Simulation summary

Formula	Space group	measured	Theory	Average linear thermal expansion coefficient at 300 K [10⁻⁶/K]	Mean Gruneisen parameter ⟨γ⟩ (300 K)	Heat capacity at 300 K under constant pressure [J/(mol K)]	S(298.15 K) [J/(mol K)]
fcc Ru	-	Ru (P63/mmc): linear thermal expansion coefficient 6.4 10⁻⁶/K (298 K), heat capacity 24.1 J/(mol K) (293 K), standard entropy 28.5 J/(mol K) (298.15 K, evaluated compilation)	DFT (r2SCAN)	8.095	2.733	24.84	32.03
hcp Ca	P63/mmc, hexagonal	Ca (Fm-3m): linear thermal expansion coefficient 22.3 10⁻⁶/K (273 to 673 K), Grüneisen parameter 1.1, standard entropy 42 J/(mol K) (298 K); Ca (α, fcc, Fm-3m): heat capacity 25.31 J/(mol K) (298 K)	PET-OMAD-S (machine-learned potential)	20.23	1.091	24.81	42.33
Ca2MgNBi	P4/mmm, tetragonal	-	DFT (PBEsol)	13.77	1.468	114.80	150.50
CsCl-type FeSi	-	FeSi (P213): linear thermal expansion coefficient 15.7 10⁻⁶/K (polycrystal, 273 K, dilatometry), heat capacity 11.6 cal/(mol K) (293 K); FeSi (ε, P213): standard entropy 11 cal/(mol K) (298 K)	DFT (PBEsol)	9.027	2.050	42.90	38.90
zincblende BP	-	linear thermal expansion coefficient 3 10⁻⁶/K (300 K), heat capacity 31.34 J/(mol K) (300 K, handbook value), standard entropy 6.4 cal/(mol K) (cubic, 298 K)	DFT (PBEsol)	2.885	0.696	29.38	19.814
ordered Ba0.5Ca0.5WO4	I-4, tetragonal	-	PET-OMAD-S (machine-learned potential)	14.51	1.355	118.02	148.56
defect chalcopyrite HgAl2Se4	I-4	-	PET-OMAD-S (machine-learned potential)	8.495	0.596	161.84	258.09
B2 LuHg	-	-	PET-OMAD-S (machine-learned potential)	17.15	2.189	51.04	107.60